Q: What does r²SCAN give for wurtz-stannite CdLi2GeO4?
A: The volume at 300 K is 11.80 Å³/atom, the density at 300 K is 4.62 g/cm³ and the static bulk modulus is 78 GPa.
Experiment gives CdLi2GeO4 (Pmn21) a volume of 11.65 Å³/atom (diffraction).